DFT results

Compound; Space group; System; Functional; Remark; Result; experiment
LiSn2As2; R3m; -; rev-vdW-DF2; -; total magnetic moment per atom 0.00 Bohr magnetons per atom; -
HfAgGa intermetallic; P-6m2; -; DFT (r2SCAN); -; worst-axis ρ0λ 18.7 ×10⁻¹⁶ Ω m²; -
Mn₃HgS₃Te; Pmm2; lattice parameters set to Mg₃HgS₃Te values; DFT (PBEsol); -; theoretical Eg 0.00 eV; -
MnRhSnO6; P42nm; -; r2SCAN+U; -; "density-of-states mass of conduction electrons 7.8 mₑ; effective density of states in the conduction band at 300 K 5.4e+20 cm⁻³; gap to the next-higher conduction band in the same spin channel 0.00 eV; energy of the opposite-spin conduction band minimum above the CBM 1.00 eV; mh* 4.2 mₑ; hole DOS mass mdh 6.7 mₑ"; -
potassium calcium thorium oxide K₂CaThO₄; P2/m; -; hybrid DFT (HSE06); -; "theoretical minimum vertical gap between the valence and conduction bands 5.07 eV; theoretical Eg (with SOC) 4.81 eV; theoretical spin-orbit-corrected direct band-gap energy 4.97 eV"; -
WC-type NbN; P-6m2; -; PET-OMat-S (machine-learned potential); without LO-TO splitting; highest-frequency Γ mode without LO–TO splitting 531 cm^-1; -
Y₄InC₂Bi; P-6m2; -; DFT (r2SCAN); -; formation energy -0.64 eV/atom; -
Ti2WAl9; Fmmm; -; hybrid DFT (HSE06); -; "N(E) within ~0.4 eV of EF 0.226 states/eV per atom; ΔE_mix vs. I4/mmm TiAl₃ and I4/mmm WAl₃ -51.69 meV/atom"; -
Cu₂ZnSiTe₂Se₂; C2; temperature: 600, bands: hse06, carriers: electrons, doping: 19; phonons at Γ and the response to a field (r2SCAN); -; "ε_static as supplied to AMSET 11.8; polar phonon effective energy ħω_eff 27 meV"; -
barium calcium aluminum oxide BaCaAl₄O₈; Imm2; mobile holes (h⁺); r2SCAN + spin-orbit coupling; The holes are so heavy that they may hop rather than move in bands, which the calculation assumes; "S (600 K, doping 1e+18 cm⁻³) 815 uV/K; S (600 K, doping 1e+19 cm⁻³) 616 uV/K; S (600 K, doping 1e+20 cm⁻³) 418 uV/K; S (600 K, doping 1e+21 cm⁻³) 222 uV/K"; -
a-S₀.₆Sb₀.₂₂Ge₀.₁₈; -; -; hybrid DFT (HSE06); a learned potential made the glass; theoretical band gap (tail states excluded) 2.566 eV; -
La7GeBi2N2; I4/mmm; -; r2SCAN+rVV10; -; "orbital-resolved DOS at EF for La 5d (eV⁻¹ per La atom) 1.02; orbital-resolved DOS at EF for La 4f (eV⁻¹ per La atom) 0.13; orbital-resolved DOS at EF for Ge 4s (eV⁻¹ per Ge atom) 0.010; orbital-resolved DOS at EF for Ge 4p (eV⁻¹ per Ge atom) 0.22; orbital-resolved DOS at EF for Bi 6s (eV⁻¹ per Bi atom) 0.006; orbital-resolved DOS at EF for Bi 6p (eV⁻¹ per Bi atom) 0.12"; -
film of trigonal Ag₂BaS₂(0001) on orthorhombic CsO(010); -; -; r2SCAN+rVV10; -; "W_sep 0.60 J/m²; shortest film–substrate distance 2.31 Å; interface dipole potential 0.97 eV"; -
xenotime-type LuPO₄; -; at the r2SCAN geometry; AFQMC; in a supercell of 12 atoms, carried to the infinite crystal by the RPA; atomic volume 11.6 Å³ per atom; volume = 11.40 Å³/atom (diffraction)
MgIr6Al5; Immm; -; DFT (r2SCAN); -; "450 nm reflectance 41 %; 550 nm reflectance 44 %; 633 nm reflectance 47 %; 650 nm reflectance 48 %"; -
Y2Si; P-62m; -; DFT (r2SCAN); -; "450 nm reflectance 44 %; 550 nm reflectance 48 %; 633 nm reflectance 48 %; 650 nm reflectance 48 %"; -
monolayer MoSi2N4 on TiS2; -; -; r2SCAN+rVV10 with HSE06 band edges; this method failed a lab check: a barrier's change between two contacts, against spectra; "electron injection barrier 1.94 eV; hole injection barrier 0.439 eV"; -
PdAg₄Au₃ intermetallic; C2/m; -; DFT (r2SCAN); -; "ε1 at 633 nm -11; imaginary dielectric function ε2(633 nm) 8.4"; -
radium manganese sulfide RaMnS₃; P6₃/mmc; -; DFT (r2SCAN); -; magnitude of the Mn spin magnetic moment with spin-orbit coupling 2.91 μB; -
PdAgGa₃ intermetallic; C2/m; -; DFT (r2SCAN); -; "free-carrier plasma frequency 5.30 eV; √⟨v_F²⟩ 8.23 ×10⁵ m/s; interconnect figure of merit ρλ 15.2 ×10⁻¹⁶ Ω m²; minimum plasma energy ħω_p 4.41 eV; ħω_p (max) 5.77 eV; ρλ product along the best axis 12.6 ×10⁻¹⁶ Ω m²"; -
MgHfO3; R3c; -; rSCAN; -; atomic volume 11.2 Å³ per atom; -
ZrSi₂C₃; Imm2; -; vdW-DF; -; electron band mass 0.36 mₑ; -
Ag2AuSn; I-4m2; -; DFT (r2SCAN); -; worst-axis ρ0λ 18.0 ×10⁻¹⁶ Ω m²; -
Ta₂Al₃ intermetallic; Cmcm; -; DFT (r2SCAN); -; N(E) within ~0.2 eV of EF 0.551 states/eV per atom; -